Reported measurements

In the laboratory, K2AgAs (C2221, 16 atoms per cell, diffraction) shows a unit cell volume of 477.7 Å³.
According to lab measurements, V2Cu3Bi4O14 (P-1, Z = 1, 293 K, diffraction) has a unit cell volume of 308.2 Å³.
According to lab measurements, C5H4NO (Pc, 44 atoms per cell, 296 K, diffraction) has a unit cell volume of 425.3 Å³.
In the laboratory, CuCl2 (C2/m, Z = 2, diffraction) shows a unit cell volume of 129.8 Å³.
In the laboratory, H12PtC4N2Cl4 (Cmce, Z = 4, 173 K, diffraction) shows a unit cell volume of 1066 Å³.
According to lab measurements, As (A7 (arsenic type), R-3m, R-3m, hexagonal axes, 6 atoms per cell) has a unit cell volume of 127.9 Å³.
In the laboratory, HgAu2F8 (P4/mcc, 22 atoms per cell, diffraction) shows a unit cell volume of 345.3 Å³.
In the laboratory, BaCo2P2O8 (R-3, hexagonal axes, 39 atoms per cell, 298 K, diffraction) shows a unit cell volume of 474 Å³.
In the laboratory, UAu2Si2 (I4/mmm, 10 atoms per cell, 293 K, X-ray powder diffraction) shows a unit cell volume of 183.5 Å³.
In the laboratory, ZnH18C6S2N2O6 (C2/c, Z = 4, 296 K, diffraction) shows a unit cell volume of 1379 Å³.
According to lab measurements, Lu2Ni21B6 (Fm-3m, 116 atoms per cell, 298 K) has a unit cell volume of 1199 Å³.
In the laboratory, PtTl (B35, P6/mmm, 6 atoms per cell) shows a unit cell volume of 126.5 Å³.
According to lab measurements, SrRb2P4O12 (I-4, Z = 2) has a unit cell volume of 591.4 Å³.
In the laboratory, In2O3 (cubic bixbyite, Ia-3, Z = 16) shows a unit cell volume of 1036 Å³.
In the laboratory, YbNiSb (F-43m, 12 atoms per cell, diffraction) shows a unit cell volume of 242.7 Å³.
In the laboratory, CoP (Pnma, 8 atoms per cell, diffraction) shows a unit cell volume of 93.25 Å³.
According to lab measurements, ZrCr2 (C15, Fd-3m, 24 atoms per cell) has a unit cell volume of 373.9 Å³.
According to lab measurements, Ca2BN2Cl (Pnma, 24 atoms per cell, diffraction) has a unit cell volume of 406.6 Å³.
In the laboratory, PrMn2 (MgZn2 type (C14), P63/mmc, Z = 4) shows a unit cell volume of 249.7 Å³.
In the laboratory, CrAgSe2 (R3m, hexagonal axes, 12 atoms per cell, 4 K, diffraction) shows a unit cell volume of 247.9 Å³.
According to lab measurements, YMgGa (P-62m, Z = 3, 293 K, diffraction) has a unit cell volume of 202.3 Å³.
According to lab measurements, MnH8C5NCl3O (P21/c, 76 atoms per cell, 153 K, diffraction) has a unit cell volume of 957.4 Å³.
In the laboratory, Ag2Se (P212121, Z = 4, powder, 300 K, synchrotron XRD) shows a unit cell volume of 238.5 Å³.
According to lab measurements, Fe21Mo2C6 (D8_4 ordered, Fm-3m, 116 atoms per cell) has a unit cell volume of 1173 Å³.
According to lab measurements, Li3NbO4 (high-temperature form II, cubic, I-43m, 64 atoms per cell) has a unit cell volume of 595.2 Å³.
According to lab measurements, PbNb2O6 (changbaiite, R3m, hexagonal axes, Z = 9) has a unit cell volume of 1103 Å³.
In the laboratory, C10H2N4O8Pb3 (C2/c, 108 atoms per cell, 273 K, diffraction) shows a unit cell volume of 1429 Å³.
According to lab measurements, Hg3AsBrO4 (P213, Z = 4, X-ray diffraction) has a unit cell volume of 605.7 Å³.
In the laboratory, Mg2Ni (hexagonal, P6222, Z = 6) shows a unit cell volume of 308.4 Å³.
In the laboratory, TlGaTe2 (I4/mcm, 16 atoms per cell, diffraction) shows a unit cell volume of 487.7 Å³.
According to lab measurements, Ti3Al (DO19, P63/mmc, Z = 2) has a unit cell volume of 133.8 Å³.
In the laboratory, Co5Ge7 (tetragonal, I4mm, Z = 2) shows a unit cell volume of 339.4 Å³.